DFT results

L10 PdMn by DFT (r2SCAN) => V/N 14.7 Å³ per atom [expt.: volume 14.84 Å³/atom (diffraction)]